Values from experiment

Q: What volume of the unit cell has been measured for Ta2H15N6Cl7 (Cmcm, Z = 4, diffraction)?
A: 1502 Å³, or 12.52 Å³ per atom.

Task: give the experimental result for KI (Fm-3m, Z = 4).
Answer: volume of the unit cell 343 Å³, or 42.88 Å³ per atom

Q: What volume of the unit cell has been measured for CaVNiP2O9 (Pnma, Z = 4, diffraction)?
A: 665.9 Å³, or 11.89 Å³ per atom.

Task: give the experimental result for Yb2S3 (R-3c, hexagonal axes, 30 atoms per cell, diffraction).
Answer: volume of the unit cell 726.1 Å³, or 24.20 Å³ per atom

Q: What volume of the unit cell has been measured for DyNiAl4 (Cmcm, 24 atoms per cell, polycrystal, 1.6 K, neutron powder diffraction)?
A: 408.1 Å³, or 17.01 Å³ per atom.

Task: give the experimental result for ThTaN3 (cubic perovskite, Pm-3m, 5 atoms per cell).
Answer: volume of the unit cell 64.99 Å³, or 13.00 Å³ per atom

Task: give the experimental result for UO3 (δ, ReO3 type, Pm-3m, 4 atoms per cell).
Answer: volume of the unit cell 71.47 Å³, or 17.87 Å³ per atom

Task: give the experimental result for Ta3S2 (Aem2, 40 atoms per cell, diffraction).
Answer: volume of the unit cell 721.9 Å³, or 18.05 Å³ per atom

Task: give the experimental result for As2Pt (Pa-3, Z = 4, diffraction).
Answer: volume of the unit cell 212.4 Å³, or 17.70 Å³ per atom

Q: What volume of the unit cell has been measured for Ni3B (Pnma, 16 atoms per cell, 293 K, diffraction)?
A: 151.8 Å³, or 9.48 Å³ per atom.

Task: give the experimental result for Li3GaN2 (Ia-3, Z = 16).
Answer: volume of the unit cell 886.1 Å³, or 9.23 Å³ per atom

Task: give the experimental result for W (bcc, Im-3m, 2 atoms per cell, 298 K).
Answer: volume of the unit cell 31.86 Å³, or 15.93 Å³ per atom

Task: give the experimental result for Sn (grey, Fd-3m, 8 atoms per cell, 293 K).
Answer: volume of the unit cell 273.4 Å³, or 34.17 Å³ per atom

Task: give the experimental result for SmCu2Si2 (ThCr2Si2 type, I4/mmm, Z = 2, powder, 300 K, X-ray diffraction).
Answer: volume of the unit cell 161.2 Å³, or 16.12 Å³ per atom

Task: give the experimental result for CdSe (wurtzite, P63mc, Z = 2, powder, 300 K, x-ray pair distribution function refinement).
Answer: volume of the unit cell 112.4 Å³, or 28.10 Å³ per atom

Task: give the experimental result for KCl (NaCl structure, Fm-3m, Z = 4).
Answer: volume of the unit cell 247.4 Å³, or 30.93 Å³ per atom

Task: give the experimental result for SmBiW2O9 (Pnma, 52 atoms per cell, 293 K, diffraction).
Answer: volume of the unit cell 732.9 Å³, or 14.09 Å³ per atom

Q: What volume of the unit cell has been measured for LaSi (Cmcm, Z = 8)?
A: 407.5 Å³, or 25.47 Å³ per atom.

Q: What volume of the unit cell has been measured for KLiMn2Si4O12 (C2/m, Z = 2, diffraction)?
A: 469.5 Å³, or 11.74 Å³ per atom.

Task: give the experimental result for Gd3Sc2Ga3O12 (garnet, Ia-3d, 160 atoms per cell, single crystal, 298 K).
Answer: volume of the unit cell 1985 Å³, or 12.40 Å³ per atom

Task: give the experimental result for Co (fcc, Fm-3m, 4 atoms per cell, 300 K).
Answer: volume of the unit cell 44.36 Å³, or 11.09 Å³ per atom

Q: What volume of the unit cell has been measured for Na3Fe2Se4 (Pnma, Z = 4, diffraction)?
A: 844.3 Å³, or 23.45 Å³ per atom.

Q: What volume of the unit cell has been measured for C12H16FeN6O2S2 (P-1, 39 atoms per cell, 293 K, diffraction)?
A: 437 Å³, or 11.20 Å³ per atom.

Q: What volume of the unit cell has been measured for YMnNi4 (F-43m, Z = 4, polycrystal, Debye-Scherrer X-ray diffraction)?
A: 338.9 Å³, or 14.12 Å³ per atom.